First-principles data

With DFT (r2SCAN), we obtain for Pt₄Cu₃B₃ (I4̄3d) an elastic constant (C11) of 328 GPa, an elastic constant (C12) of 171 GPa and an elastic constant (C44) of 29.5 GPa. With r²SCAN+U, we obtain for dicesium hexachloroplutonate (Fm3̄m) a magnetisation of 0.15 T. Calculations on La₆RuPt₂ (P2₁/c) with DFT (r2SCAN) yield an electrons per atom (filled shells, Pt 5d) of 8.9 and a band centre from the Fermi level (filled shells, Pt 5d) of -3.55 eV. With DFT (r2SCAN), we obtain for Sr2CuAuAs2 (P-6m2) (remark: metallic, and in good metals electrons carry most of the heat) a bulk over shear modulus of 1.63, a longitudinal sound speed of 4.10 km/s, a transverse sound speed of 2.38 km/s, a mean sound speed of 2.64 km/s, a Debye temperature of 274 K and a minimum lattice thermal conductivity of 0.60 W/(m K). With r²SCAN+rVV10 with HSE06 band edges, we obtain for the Ir(100)/1L-WSSe (S side down) junction (remark: this method failed a lab check: a barrier's change between two contacts, against spectra) an electron barrier of 0.803 eV and a hole barrier of 1.127 eV. Calculations on HgPdS₂ (C2/c) with r²SCAN+rVV10 yield an energy above hull of 66 meV/atom, a cohesive energy of 3.12 eV/atom, a density of 6.49 g/cm³ and a formation energy with spin-orbit coupling of -0.294 eV/atom. Calculations on Pu₂Os₃Si (R3̄m) with DFT (r2SCAN) yield a calculated band gap of 0.0 eV. Experimentally, LaScO3 (Pnma) has a band gap of 6.0 eV (onset of optical conductivity). Calculations on orthorhombic LaScO3 (Pnma) (on the r2SCAN structure) with CAM-B3LYP yield a calculated band gap of 9.1 eV. With DFT (r2SCAN), we obtain for VRhGa2 (P4/mmm) an absorption of a small sphere in water (400 to 700 nm) of 14 μm²/μm³ and an absorption of a small sphere in water (700 to 1350 nm) of 3.8 μm²/μm³. With hybrid DFT (HSE06), we obtain for NbVCo2Sn2 (Pm) a calculated least direct gap of 1.41 eV, a calculated band gap with spin-orbit coupling of 1.28 eV and a calculated least direct gap with spin-orbit coupling of 1.38 eV. Calculations on Mo₄GaTe₄Se₄ (F4̄3m) with DFT (PBEsol) (remark: doubtful: the smearing may have much effect on the result) yield a net moment of 0.1 μB/atom. Calculations on SrAcON (P4/mmm) with r²SCAN shifted to the HSE06 gap yield a calculated onset above band gap of 0.24 eV, an onset of direct absorption at 10 per μm of 2.85 eV, a direct absorption at 589 nm of 6.9 per μm and an efficiency of an ideal solar cell 0.5 μm thick by direct absorption of 22.7 %. With hybrid DFT (HSE06), we obtain for Rh₄NiPt₃Ge₄ (P4̄3m) an energy of formation of -0.6 eV/atom. Calculations on La₂Ni₅Al₅ (Pm) with DFT (r2SCAN) yield a states at the Fermi level of 0.63 per eV per atom. With DFT (r2SCAN), we obtain for VCr (Pm-3m) a mean spins with what they induce (V) of 1.13 μB and a mean spins with what they induce (Cr) of 1.83 μB. Calculations on ScIr on Ge(111) with DFT (r2SCAN) yield an interface energy of 0.69 J/m².